First-principles data

Formula	Symmetry	Case	experimental value	Method	Remark	Result
alpha-caesium antimony chloride	P-3m1	-	optical gap 3.09 eV (powder)	DD-r2SCANH	-	computed widest gap near the Fermi level 3.915 eV; computed gap between filled and empty levels 3.915 eV
YIr	P6_3/mmc	-	-	DFT (r2SCAN)	-	density 10.23 g/cm³; mean distance to the nearest neighbour 2.775 Å; lattice constant a 4.454 Å
HgZn3SeTe3	R3m	at 1 GPa	-	DFT (r2SCAN)	-	lattice constant a 4.291 Å; lattice constant c 42.35 Å; density 6.334 g/cm³; mean distance to the nearest neighbour 2.589 Å; shortest distance from Zn to its first shell of neighbours 2.440 Å; longest distance from Zn to its first shell of neighbours 2.632 Å
BaPbO3	Imma	-	-	DFT (r2SCAN)	-	bulk modulus 118 GPa
W3PdB3	Cmcm	-	-	DFT (r2SCAN)	-	electrons per atom (filled shells, W 5d) 4.9; band centre from the Fermi level (filled shells, W 5d) -3.89 eV; electrons per atom (filled shells, Pd 4d) 9.0; band centre from the Fermi level (filled shells, Pd 4d) -5.10 eV; electrons per atom (filled shells, B 2p) 2.6; band centre from the Fermi level (filled shells, B 2p) -5.69 eV
Tl4CdI6	P4/mnc	-	-	r2SCAN+rVV10	-	bulk over shear modulus 1.85; longitudinal sound speed 2.17 km/s; transverse sound speed 1.22 km/s; mean sound speed 1.36 km/s; Debye temperature 122 K; minimum lattice thermal conductivity 0.23 W/(m K)
Cs2RbMgI5	Immm	-	-	hybrid DFT (HSE06)	-	computed least direct gap 4.05 eV; computed band gap with spin-orbit coupling 3.89 eV; computed least direct gap with spin-orbit coupling 3.89 eV
Na3NpV2S6	C2/m	-	-	r2SCAN shifted to the HSE06 gap	-	computed onset above band gap 0.07 eV; onset of direct absorption at 10 per μm 1.00 eV; direct absorption at 589 nm 8.2 per μm; efficiency of an ideal solar cell 0.5 μm thick by direct absorption 25.7 %
Nb2Ni2Rh	P4/mbm	-	-	DFT (r2SCAN)	-	states at the Fermi level 0.41 per eV per atom
pucherite (bismuth vanadium tetraoxide)	-	Pb substituting for Bi (Pb_Bi)	-	hybrid DFT (HSE06)	-	transition level above valence band (+1/-1) 0.89 eV; transition level below conduction band (+1/-1) 2.84 eV
Cu2Au4Zn5	P2/m	-	-	DFT (r2SCAN)	-	elastic constant (C11) 156 GPa; elastic constant (C12) 113 GPa; elastic constant (C13) 92.8 GPa; elastic constant (C22) 195 GPa; elastic constant (C23) 104 GPa; elastic constant (C33) 170 GPa
Ca2NiIrN2	P42/mnm	-	-	DFT (r2SCAN)	-	formation energy -0.8 eV per atom
Mg(OH)F (magnesium hydroxide fluoride)	R-3m	-	-	r2SCAN+rVV10	-	magnetic moment 0.0 μB per atom
LaPt4Si	Cmcm	-	-	DFT (r2SCAN)	-	plasma frequency 3.55 eV; rms Fermi velocity 5.09 ×10⁵ m/s; resistivity times mean free path 21.0 ×10⁻¹⁶ Ω m²; lowest plasma frequency 2.66 eV; highest plasma frequency 4.77 eV; resistivity times mean free path along best axis 12.0 ×10⁻¹⁶ Ω m²
Na2PdH2F8	C2/m	-	-	DFT (r2SCAN)	-	hole mass (along b) 18 m_e; hole mass (at 22° from the normal to the ab plane) 37 m_e
MgAl2Se4	R-3m	antisite Al on the Se sublattice (AlSe), 6c (0, 0, 0.12)	-	r2SCAN+rVV10 with HSE06 band edges	further charges may be stable	zero phonon line (electron capture at charge +2) 1.13 eV; relaxation energy (electron capture at charge +2) 0.57 eV; mean phonon energy (electron capture at charge +2) 27 meV; classical barrier to nonradiative capture (electron capture at charge +2) 0.14 eV; emission peak if radiative (electron capture at charge +2) 0.57 eV; emission width at 300 K (electron capture at charge +2) 0.42 eV